formula  symmetry  case  method  result  measured
KSrRhF$_{6}$  P312, trigonal  +1.5% biaxial strain in the (11-20) plane  DFT (r2SCAN)  lattice constant a 5.883 Å; lattice constant c 5.121 Å; density 3.781 g/cm³; mean distance to the nearest neighbour 2.106 Å; shortest distance from K to its first shell of neighbours 2.509 Å; longest distance from K to its first shell of neighbours 2.520 Å  -
La4LuScO9  Cm  F substituting for O (site 7 of 9), 1 in 18  DFT (PBEsol)  lattice constant a 18.98 Å; lattice constant b 3.933 Å; lattice constant c 6.432 Å; mean distance from the doped site to its 3 nearest neighbours 2.239 Å; change in volume per atom 1.536 %  -
GdGa3O6  R3  -2.4% uniaxial strain along [0001]  DFT (PBEsol)  lattice constant a 5.241 Å; lattice constant c 13.35 Å; density 7.254 g/cm³; mean distance to the nearest neighbour 1.968 Å; shortest distance from O to its first shell of neighbours 1.921 Å; longest distance from O to its first shell of neighbours 2.191 Å  -
TlCdBr3  Pnma  -  DFT (PBEsol)  lattice constant a 9.333 Å; lattice constant b 4.098 Å; lattice constant c 15.22 Å; density 6.351 g/cm³; mean distance to the nearest neighbour 2.839 Å; shortest distance between two atoms 2.669 Å  a = 9.379, b = 4.13, c = 15.419 Å (diffraction, on the paper's own axes)
silicon(IV) sulfide  Pna2$_{1}$, orthorhombic  -  hybrid DFT (HSE06)  lattice constant a 5.895 Å; lattice constant b 7.877 Å; lattice constant c 5.799 Å; density 2.275 g/cm³; mean distance to the nearest neighbour 2.127 Å; shortest distance between two atoms 2.126 Å  SiS2 (orthorhombic, Ibam): density 2.02 g/cm³
type-II clathrate Na$_{3}$Si$_{17}$  -  -  DFT (r2SCAN)  lattice constant a 14.706 Å  a = 14.717 Å (single crystal, X-ray diffraction from)
Cu2GeS3  Imm2  -  DFT (r2SCAN)  lattice constant a 3.748 Å; lattice constant b 11.11 Å; lattice constant c 5.277 Å  -
SnGeSi4  P3m1  at 8 GPa  DFT (r2SCAN)  lattice constant a 3.889 Å; lattice constant c 9.587 Å; density 4.016 g/cm³; mean distance to the nearest neighbour 2.348 Å; shortest distance from Si to its first shell of neighbours 2.283 Å; longest distance from Si to its first shell of neighbours 2.514 Å  -
Cr$_{2}$AlB$_{2}$ MAB phase  -  -  DFT (r2SCAN)  lattice constant a 2.907 Å; lattice constant b 10.99 Å; lattice constant c 2.911 Å; density 5.449 g/cm³; mean distance to the nearest neighbour 2.013 Å; mean distance from Al to its 2 nearest neighbours 2.254 Å  a = 2.939, b = 11.06, c = 2.971 Å (powder X-ray diffraction, on the paper's own axes)
Cs3PS3  R3m  +0.75% uniaxial strain along [1-100]  DFT (r2SCAN)  lattice constant a 10.95 Å; lattice constant c 7.009 Å; density 3.615 g/cm³; mean distance to the nearest neighbour 2.699 Å; shortest distance from Cs to its first shell of neighbours 3.464 Å; longest distance from Cs to its first shell of neighbours 4.414 Å  -
Zr$_{6}$MnSn$_{2}$  P-62m, hexagonal  at 8 GPa  DFT (r2SCAN)  lattice constant a 7.849 Å; lattice constant c 3.403 Å; density 7.681 g/cm³; mean distance to the nearest neighbour 2.781 Å; shortest distance from Zr to its first shell of neighbours 2.560 Å; longest distance from Zr to its first shell of neighbours 3.403 Å  -
Cs$_{3}$Cu$_{2}$I$_{5}$  Pnma, orthorhombic  -  vdW-DF2  lattice constant a 10.551 Å; lattice constant b 12.029 Å; lattice constant c 14.670 Å  a = 10.147, b = 11.675, c = 14.386 Å (diffraction, on the paper's own axes)
stannite CZGeSe  I-42m, tetragonal  -  hybrid DFT (HSE06)  lattice constant a 5.601 Å; lattice constant c 11.276 Å  a = 5.61 Å (reported as stannite, Cu/Zn disorder likely, X-ray diffraction)
UCoGa$_{5}$  P4/mmm, tetragonal  -  DFT (r2SCAN)  lattice constant a 4.202 Å; lattice constant c 6.628 Å; density 9.160 g/cm³; mean distance to the nearest neighbour 2.592 Å; shortest distance from Co to its first shell of neighbours 2.458 Å; longest distance from Co to its first shell of neighbours 2.458 Å  a = 4.236, c = 6.728 Å, density 8.88 g/cm³ (HoGa5Co type, single crystal, X-ray density, X-ray diffraction)
C$_{22}$H$_{8}$NiO$_{6}$S$_{12}$  P2$_{1}$/c, monoclinic  at 3 GPa  r²SCAN+D3(BJ)  lattice constant a 8.318 Å; lattice constant b 21.12 Å; lattice constant c 6.890 Å; density 2.241 g/cm³; mean distance to the nearest neighbour 1.339 Å; shortest distance from C to its first shell of neighbours 1.078 Å  C22H8NiO6S12 (P21/c): a = 8.634, b = 21.586, c = 7.596 Å (X-ray diffraction, on the paper's own axes)
SnGe4C  P3m1  -  DFT (r2SCAN)  lattice constant a 3.884 Å; lattice constant c 9.692 Å; density 5.523 g/cm³; mean distance to the nearest neighbour 2.276 Å  -
SrIrZn$_{2}$  Cm, monoclinic  -  DFT (r2SCAN)  lattice constant a 7.534 Å; lattice constant b 4.357 Å; lattice constant c 5.939 Å; density 7.717 g/cm³; mean distance to the nearest neighbour 2.664 Å; mean distance from Zn to its 6 nearest neighbours 2.584 Å  -
Ag$_{2}$Al  P4/nmm, tetragonal  In$_{\mathrm{Ag}}$ center (next to 12 Ag), 1 in 16  DFT (r2SCAN)  lattice constant a 2.868 Å; lattice constant c 12.39 Å; mean distance from the doped site to its 12 nearest neighbours 2.941 Å; change in volume per atom 1.003 %  -
InBN2  P-4m2  -1.5% uniaxial strain along [001]  DFT (r2SCAN)  lattice constant a 2.949 Å; lattice constant c 4.590 Å; density 6.392 g/cm³; mean distance to the nearest neighbour 1.782 Å; shortest distance from B to its first shell of neighbours 1.675 Å; longest distance from B to its first shell of neighbours 1.675 Å  -
C3Se8  P-1  at 2 GPa  r²SCAN+D3(BJ)  lattice constant a 4.258 Å; lattice constant b 9.551 Å; lattice constant c 12.01 Å; density 4.704 g/cm³; mean distance to the nearest neighbour 1.902 Å; shortest distance from C to its first shell of neighbours 1.352 Å  -
GdPt$_{2}$In  -  slab cut parallel to the (10-10) plane, about 8 Å thick  DFT (PBEsol)  lattice constant a 4.545 Å; lattice constant b 8.942 Å; mean distance to the nearest neighbour 2.713 Å; height between the outermost atoms 6.178 Å  -
foordite tin niobate  -  -3.6% uniaxial strain along [100]  DFT (r2SCAN)  lattice constant a 16.56 Å; lattice constant b 4.956 Å; lattice constant c 5.613 Å; density 5.776 g/cm³; mean distance to the nearest neighbour 1.905 Å; shortest distance from O to its first shell of neighbours 1.833 Å  SnNb2O6 (C2/c): a = 17.12 Å (film, 20 nm, X-ray diffraction, on the paper's own axes)
strontium scandate  Fd-3m, cubic  Sn$_{\mathrm{Sc}}$ center, 1 in 8  DFT (r2SCAN)  lattice constant a 9.311 Å; mean distance from the doped site to its 6 nearest neighbours 2.238 Å; change in volume per atom 1.783 %  -
monobromosilane  Cmc2$_{1}$, orthorhombic  at 4 GPa  HSE06+D3  lattice constant a 6.521 Å; lattice constant b 5.236 Å; density 2.685 g/cm³; mean distance to the nearest neighbour 1.619 Å  -
Rh$_{3}$Sn  I4/mmm, tetragonal  -  DFT (r2SCAN)  lattice constant a 3.989 Å; lattice constant c 7.593 Å; density 11.75 g/cm³; mean distance to the nearest neighbour 2.753 Å; shortest distance from Sn to its first shell of neighbours 2.753 Å; longest distance from Sn to its first shell of neighbours 2.821 Å  -
ordered Si$_{3.5}$Ge$_{2.5}$C  C2, monoclinic  Sn$_{\mathrm{Si}}$ center (site 4 of 4), 1 in 21  DFT (r2SCAN)  lattice constant a 11.61 Å; lattice constant b 5.241 Å; lattice constant c 8.234 Å; mean distance from the doped site to its 2 nearest neighbours 2.247 Å; change in volume per atom 1.856 %  -
orthorhombic MnCoSi  Pnma, orthorhombic  +2% biaxial strain in the (001) plane  DFT (PBEsol)  lattice constant a 5.731 Å; lattice constant b 3.687 Å; lattice constant c 6.703 Å; density 6.658 g/cm³; mean distance to the nearest neighbour 2.316 Å; shortest distance from Si to its first shell of neighbours 2.233 Å  MnCoSi (Pnma): a = 5.857, b = 3.688, c = 6.856 Å (diffraction, on the paper's own axes)
Zr$_{2}$S  P6$_{3}$/mmc, hexagonal  -  DFT (r2SCAN)  lattice constant a 3.447 Å; lattice constant c 11.92 Å; density 5.808 g/cm³; mean distance to the nearest neighbour 2.652 Å  -
vanadyl molybdate  P4/n, tetragonal  -  HSEsol  lattice constant a 6.588 Å; lattice constant c 4.349 Å  a = 6.608, c = 4.265 Å
ordered HgGe$_{0.5}$Si$_{0.5}$As$_{2}$  P1, triclinic  -  DFT (r2SCAN)  lattice constant a 7.175 Å; lattice constant b 7.187 Å; lattice constant c 8.304 Å; density 6.603 g/cm³; mean distance to the nearest neighbour 2.433 Å  -
calcium metavanadate  C2/m, monoclinic  W$_{\mathrm{V}}$ center, 1 in 6  DFT (PBEsol)  lattice constant a 10.46 Å; lattice constant b 3.664 Å; lattice constant c 7.172 Å; mean distance from the doped site to its 5 nearest neighbours 1.861 Å; change in volume per atom -0.643 %  -
CuAgB2S4  I-4  -  hybrid DFT (HSE06)  lattice constant a 5.251 Å; lattice constant c 8.790 Å; density 4.403 g/cm³; mean distance to the nearest neighbour 2.058 Å  -